Cr₂Ag₇F₉ in P3, #143 was studied in DFT (r2SCAN), where its largest atomic moment equals 2.35 μB, its magnetisation equals 0.00 T, its size of the spin polarisation at Fermi level equals 0.0 % and its lead of parallel spins over the best other order equals -19 meV per magnetic atom.

RaMg2Cl6 in P-31m was studied in r2SCAN+rVV10, where its density equals 3.23 g/cm³ and its cohesive energy equals 3.90 eV/atom.

Experimentally, CaCN2 (R-3m) has a volume of 14.54 Å³/atom (diffraction). calcium cyanamide in R-3m, #166 was studied in SevenNet-l3i5 (machine-learned potential), where its volume equals 14.9 Å³/atom.

Within DFT (r2SCAN), lanthanum orthoantimonate in C2/c, #15 is found to have a magnetic moment of 0.00 μB/atom.